First-principles data

1. tetragonal Sr₂Cu₂CdO₂Se₂ (I4/mmm, tetragonal): r2SCAN (remark: without LO-TO splitting) highest zone-center phonon 611 cm⁻¹
2. monoclinic AuGeAs (C2, monoclinic): r2SCAN (remark: without LO-TO splitting) highest zone-center phonon 260 cm⁻¹
3. monoclinic Nd₄B₄O₁₁F₂ (C2/c, monoclinic): r2SCAN (remark: without LO-TO splitting) highest zone-center phonon 1383 cm⁻¹
4. In3GaAl2As6 (P-4m2): r2SCAN (remark: without LO-TO splitting) highest zone-center phonon 369 cm⁻¹
5. rhombohedral zirconium platinum lead silicide Zr₂Pt₂PbSi (R3m, rhombohedral): PET-OMat-S (machine-learned potential) (remark: without LO-TO splitting) highest zone-center phonon 282 cm⁻¹
6. orthorhombic intermetallic Ti₂RhAl₃ (Cmmm, orthorhombic): MACE-MPA-0 (machine-learned potential) (remark: without LO-TO splitting) highest zone-center phonon 315 cm⁻¹
7. monoclinic magnesium cobalt manganese oxide MgCoMnO₄ (P2/m, monoclinic): r2SCAN+U (remark: without LO-TO splitting) highest zone-center phonon 610 cm⁻¹
8. germanium: vdW-DF-cx (remark: without LO-TO splitting) highest zone-center phonon 286 cm⁻¹; vs measured: highest zone-centre phonon 300.6 cm⁻¹ (diamond, Raman)
9. monoclinic potassium lanthanum tantalum oxide KLa₂TaO₆ (C2/m, monoclinic): r2SCAN (remark: without LO-TO splitting) highest zone-center phonon 808 cm⁻¹
10. C6H16Cl2N2O3 (P21): r2SCAN+rVV10 (remark: without LO-TO splitting) highest zone-center phonon 3371 cm⁻¹
11. hexagonal intermetallic Zn₃InAl (P6₃mc, hexagonal): PBEsol (remark: without LO-TO splitting) highest zone-center phonon 267 cm⁻¹
12. orthorhombic SrSbNO₂ (Ima2, orthorhombic): PET-OMAD-S (machine-learned potential) (remark: without LO-TO splitting) highest zone-center phonon 833 cm⁻¹
13. NbMoNi2Co4 (Cmmm): SevenNet-0 (machine-learned potential) (remark: without LO-TO splitting) highest zone-center phonon 249 cm⁻¹
14. trigonal indium gallium antimonide InGa₅Sb₆ (P3m1, trigonal), -2% biaxial strain in the (10-10) plane: PET-OMat-S (machine-learned potential) (remark: without LO-TO splitting) highest zone-center phonon 214 cm⁻¹
15. monoclinic cobalt dioxide (C2/m, monoclinic): r2SCAN+U+rVV10 (remark: without LO-TO splitting) highest zone-center phonon 615 cm⁻¹
16. Ba2PtAu (Amm2), at 6 GPa: HSE06 (remark: without LO-TO splitting) highest zone-center phonon 124 cm⁻¹
17. monoclinic strontium calcium sulfide SrCa₅S₆ (C2/m, monoclinic): r2SCAN (remark: without LO-TO splitting) highest zone-center phonon 272 cm⁻¹
18. trigonal Ba₂H₃Br (P3̄m1, trigonal), +4.5% shear strain between [11-20] and [1-100]: AM05 (remark: without LO-TO splitting) highest zone-center phonon 891 cm⁻¹
19. monoclinic bis(hydrazine)manganese(II) chloride (C2/m, monoclinic): r2SCAN+rVV10 (remark: without LO-TO splitting) highest zone-center phonon 3458 cm⁻¹
20. hexagonal cuprous chromite (P6₃/mmc, hexagonal): r2SCAN+U (remark: without LO-TO splitting) highest zone-center phonon 745 cm⁻¹; vs measured: CuCrO2 (3-layer polytype, R-3m): highest zone-centre phonon 702.7 cm⁻¹ (powder, Raman)
21. tetragonal intermetallic TiMo₇ (P4/mmm, tetragonal), -3% biaxial strain in the (001) plane, other dimensions held: EAM (force field) (remark: without LO-TO splitting) highest zone-center phonon 328 cm⁻¹
22. orthorhombic bismuth iron iridium oxide Bi₂FeIrO₈ (Cmmm, orthorhombic): r2SCAN+U (remark: has imaginary modes; without LO-TO splitting) highest zone-center phonon 609 cm⁻¹
23. triclinic Rb₂Li₂SiO₄ (P1̄, triclinic): r2SCAN (remark: without LO-TO splitting) highest zone-center phonon 972 cm⁻¹
24. tetragonal niobium aluminum carbide NbAlC (P4/nmm, tetragonal): PBEsol (remark: without LO-TO splitting) highest zone-center phonon 611 cm⁻¹
25. hexagonal titanium rhodium silicide TiRhSi (P6₃/mmc, hexagonal): PBEsol (remark: without LO-TO splitting) highest zone-center phonon 351 cm⁻¹
26. ZnNb2B6 (P6/mmm): PBEsol (remark: without LO-TO splitting) highest zone-center phonon 877 cm⁻¹
27. ZnPd3O6 (Cmmm): r2SCAN (remark: without LO-TO splitting) highest zone-center phonon 732 cm⁻¹
28. monoclinic BeMg₃SeTeS₂ (Cm, monoclinic), +0.8% uniaxial strain along [010]: r2SCAN (remark: without LO-TO splitting) highest zone-center phonon 486 cm⁻¹
29. trigonal intermetallic CoCu (P3̄m1, trigonal): r2SCAN (remark: without LO-TO splitting) highest zone-center phonon 279 cm⁻¹
30. triclinic AgCrOF₄ (P1̄, triclinic): r2SCAN+U (remark: without LO-TO splitting) highest zone-center phonon 528 cm⁻¹
31. monoclinic CaBiS₂Br (C2/m, monoclinic): rev-vdW-DF2 (remark: without LO-TO splitting) highest zone-center phonon 293 cm⁻¹
32. cubic Laves phase LaRu₂: HSE06 (remark: without LO-TO splitting) highest zone-center phonon 229 cm⁻¹